Simulation summary

- Cu2UO2(PO4)2 (space group C2/m): r2SCAN (remark: without LO-TO splitting) maximum zone-center phonon frequency (no LO-TO splitting) 1127 cm⁻¹
- rhombohedral Sn₄As₃ (space group #166): LAK (remark: without LO-TO splitting) maximum zone-center phonon frequency (no LO-TO splitting) 173 cm⁻¹ [measured: Sn4As3 (R3m): highest zone-centre phonon 178 cm⁻¹ (single crystal, polarized Raman)]
- rhombohedral RbClO₃ (space group #160): r2SCANh (remark: without LO-TO splitting) maximum zone-center phonon frequency (no LO-TO splitting) 977 cm⁻¹
- orthorhombic In₂Ag₂Au₇ (space group #71): MACE-MPA-0 (machine-learned potential) (remark: without LO-TO splitting) maximum zone-center phonon frequency (no LO-TO splitting) 135 cm⁻¹
- V2FeNi3 (space group P4/mmm): PBEsol (remark: without LO-TO splitting) maximum zone-center phonon frequency (no LO-TO splitting) 292 cm⁻¹
- monoclinic YCa₂SrTe₄ (space group #10): PBEsol (remark: without LO-TO splitting) maximum zone-center phonon frequency (no LO-TO splitting) 200 cm⁻¹
- triclinic GeSb₄SiO₁₃B₂ (space group #1): HSE06 (remark: without LO-TO splitting) maximum zone-center phonon frequency (no LO-TO splitting) 1376 cm⁻¹
- tetragonal Zn₄CaS₅ (space group #119): PET-OMAD-S (machine-learned potential) (remark: without LO-TO splitting) maximum zone-center phonon frequency (no LO-TO splitting) 375 cm⁻¹
- trigonal Zn₂Sn₄S₃Se₃ (space group #156), fixed Hg₄Zn₂S₃Se₃ cell: PET-OMAD-S (machine-learned potential) (remark: without LO-TO splitting) maximum zone-center phonon frequency (no LO-TO splitting) 397 cm⁻¹
- tetragonal Al₃Cu₂Co₂ (space group #107): PET-OMat-S (machine-learned potential) (remark: without LO-TO splitting) maximum zone-center phonon frequency (no LO-TO splitting) 355 cm⁻¹
- Mg2HgSeTe2 (space group Cm): PBEsol (remark: without LO-TO splitting) maximum zone-center phonon frequency (no LO-TO splitting) 275 cm⁻¹
- cubic MnCo₃Te₄ (space group #215): r2SCAN (remark: without LO-TO splitting) maximum zone-center phonon frequency (no LO-TO splitting) 230 cm⁻¹
- monoclinic PbGe₃SSe₃ (space group #8): PBEsol (remark: without LO-TO splitting) maximum zone-center phonon frequency (no LO-TO splitting) 206 cm⁻¹
- VMnIrNi (space group Pmmm), +2% uniaxial strain along [100], other dimensions held: r2SCAN (remark: doubtful; without LO-TO splitting) maximum zone-center phonon frequency (no LO-TO splitting) 271 cm⁻¹
- orthorhombic Ag₃Ho₂CsTe₅ (space group #63): r2SCAN+rVV10 (remark: without LO-TO splitting) maximum zone-center phonon frequency (no LO-TO splitting) 148 cm⁻¹
- AgCoS2 (space group R-3m): r2SCAN (remark: without LO-TO splitting) maximum zone-center phonon frequency (no LO-TO splitting) 407 cm⁻¹
- rhombohedral ScSbSe₃ (space group #160): r2SCAN+rVV10 (remark: without LO-TO splitting) maximum zone-center phonon frequency (no LO-TO splitting) 273 cm⁻¹
- tetragonal Ni₄Hf (space group #87), fixed TaNi₄ cell: PBEsol (remark: without LO-TO splitting) maximum zone-center phonon frequency (no LO-TO splitting) 274 cm⁻¹
- cubic SnAg₂Sb (space group #225): PBEsol (remark: without LO-TO splitting) maximum zone-center phonon frequency (no LO-TO splitting) 87 cm⁻¹
- CoSb3 (space group Im-3): r2SCAN (remark: without LO-TO splitting) maximum zone-center phonon frequency (no LO-TO splitting) 268 cm⁻¹ [measured: highest zone-centre phonon 275 cm⁻¹ (skutterudite, infrared-active Fu mode, far-infrared reflection)]
- MgNi3B2 (space group P6422): r2SCAN (remark: without LO-TO splitting) maximum zone-center phonon frequency (no LO-TO splitting) 702 cm⁻¹
- tetragonal Ag₂MgSiTe₄ (space group #121): PBEsol (remark: without LO-TO splitting) maximum zone-center phonon frequency (no LO-TO splitting) 347 cm⁻¹
- D019 Co₃W, -3% equibiaxial strain in (0001), other strain components zero: r2SCAN (remark: without LO-TO splitting) maximum zone-center phonon frequency (no LO-TO splitting) 343 cm⁻¹
- ZnNbF6 (space group P312), at 10 GPa: r2SCAN (remark: without LO-TO splitting) maximum zone-center phonon frequency (no LO-TO splitting) 655 cm⁻¹
- tetragonal Al₃NAs₂ (space group #119): r2SCAN (remark: without LO-TO splitting) maximum zone-center phonon frequency (no LO-TO splitting) 514 cm⁻¹
- tetragonal Ga₃La₂Ba (space group #123), fixed CaLa₂Ga₃ cell: HSE06 (remark: without LO-TO splitting) maximum zone-center phonon frequency (no LO-TO splitting) 145 cm⁻¹
- monoclinic C₂P₂O₆S₂ (space group #15), 6 GPa: HSE06+D3(BJ) (remark: without LO-TO splitting) maximum zone-center phonon frequency (no LO-TO splitting) 1667 cm⁻¹
- tetragonal SnNiSrGe₂ (space group #107): PBEsol (remark: without LO-TO splitting) maximum zone-center phonon frequency (no LO-TO splitting) 230 cm⁻¹
- ScAlO3 (space group Pmc21): PET-OMat-S (machine-learned potential) (remark: without LO-TO splitting) maximum zone-center phonon frequency (no LO-TO splitting) 842 cm⁻¹
- tetragonal RuNiTi₂Sb₂ (space group #122): r2SCAN (remark: without LO-TO splitting) maximum zone-center phonon frequency (no LO-TO splitting) 287 cm⁻¹
- GaAl5N6 (space group P31m): PET-OMAD-S+D3(BJ) (machine-learned potential) (remark: without LO-TO splitting) maximum zone-center phonon frequency (no LO-TO splitting) 733 cm⁻¹
- monoclinic CaSF (space group #12): SevenNet-0 (machine-learned potential) (remark: without LO-TO splitting) maximum zone-center phonon frequency (no LO-TO splitting) 488 cm⁻¹